Within r²SCAN, BiCu2SbSe4 (Pmn21) is found to have a ρ of 5.76 g/cc, an energy above the lowest-energy combination of other phases of 83 meV atom⁻¹ and a cohesion energy of 3.05 eV atom⁻¹. Within GGA-PBEsol, GaScN2 (P3m1) is found to have a stiffness matrix element C33 of 193.1 GPa, a stiffness matrix element C44 of 54.09 GPa, a Poisson's ratio from the Hill-averaged bulk and shear moduli of 0.336, a polycrystalline longitudinal sound velocity of 7.112 km s⁻¹, a polycrystalline transverse sound velocity of 3.538 km s⁻¹ and a Debye temperature from elastic constants of 505.9 K. Within GGA-PBEsol, the (100) surface of Pt2Si (I4/mmm) (7.9 Å film) is found to have an average distance from each atom to its closest neighbor of 2.431 Å, a slab thickness d between the centres of the outermost atoms of 5.985 Å and a minimum interatomic distance of 2.409 Å. the strontium thorium sulfide Sr2ThS3 (C2/m, No. 12) (wavelength: 633, thickness: 200) was studied in PBEsol, for the best-conducting or the mean polarisation (remark: above a zero of ε1 at 1.88 eV that is too damped to count), where its lowest plasmon energy for the electric field along the most conductive direction or averaged over directions equals 12.10 eV. Within r²SCAN, the rhenium osmium palladium carbide Re4Os2PdC (P-6m2, No. 187) is found to have a magnetization M of 0.00 μB/atom. ordered ZnTe0.75Se0.25 (P-43m, No. 215) was studied in GGA-PBEsol, where its ρ equals 5.661 g/cc, its average distance from each atom to its closest neighbor equals 2.535 Å, its a-axis lattice constant equals 5.964 Å, its average distance d_avg from Se to the 4 nearest atoms equals 2.487 Å and its average distance d_avg from Te to the 4 nearest atoms equals 2.616 Å. the palladium nickel platinum germanide Pd2NiPtGe4 (Pm, No. 6) (m/n superlattice, m = 1, n = 1) was studied in WC, where its electronic DOS in a window of about ±0.4 eV centered on the Fermi energy equals 0.296 states/eV per atom. Within HSE, SrS4O13 (C2/c, No. 15) is found to have a computed band gap of 6.99 eV. Within PBEsol+DMFT at 600 K, paramagnetic, K3Ba3VAs4 (P63mc) (double counting: following, kelvin: 600) is found to have a paramagnetic bandgap Eg calculated with DMFT of 0.0 eV, a maximum persistent local magnetic moment along one axis in the paramagnetic state (DMFT) of 2.3 μB and a maximum DMFT instantaneous local moment √⟨m_z²⟩ of 2.66 μB. chalcopyrite AgGaSe2 (I-42d, No. 122) was studied in r²SCAN, where its ρ equals 5.60 g/cc, its energy above the lowest-energy combination of other phases equals -39 meV atom⁻¹ and its cohesion energy equals 3.23 eV atom⁻¹. In the lab, it shows a density of 5.84 g/cm³ (chalcopyrite, X-ray) and a cohesive energy of 3.651 eV per atom (mass spectrometry). Within PET-MAD-S 1.6 (machine-learned potential), zinc-blende InP (F-43m) is found to have a mean atomic volume of 25.7 Å³ per atom. When InP (F-43m) is measured, the volume is 25.03 Å³/atom (diffraction). ordered Sc0.5In0.5N (P3m1, No. 156) was studied in GGA-PBEsol, where its stiffness matrix element C33 equals 157.2 GPa, its stiffness matrix element C44 equals 48.92 GPa, its Poisson's ratio from the Hill-averaged bulk and shear moduli equals 0.348, its polycrystalline longitudinal sound velocity equals 6.175 km s⁻¹, its polycrystalline transverse sound velocity equals 2.979 km s⁻¹ and its Debye temperature from elastic constants equals 407.1 K. Al3B2P5O20 (P1) was studied in DD-r2SCANH, where its computed band gap equals 11.09 eV. Within r²SCAN, the lanthanum manganese palladium oxide La2MnPdO6 (P21/c, No. 14) is found to have a largest site-resolved magnetic moment of 2.57 μB, a magnetization of 0.00 T and an energy by which FM order is favored over the best competing order of -2 meV per magnetic atom. ScAlN2 (P3m1) was studied in SevenNet-0 (machine-learned potential), where its Hill shear modulus equals 60.45 GPa, its Young's modulus E in the Hill approximation equals 160.5 GPa, its stiffness matrix element C11 equals 233.4 GPa, its stiffness matrix element C12 equals 99.60 GPa, its stiffness matrix element C13 equals 120.0 GPa and its stiffness matrix element C33 equals 258.6 GPa. Th2Sb3Se (P4mm, No. 99) was studied in GGA-PBEsol, where its intrinsic resistivity at 300 K equals 16.5 micro-ohm cm.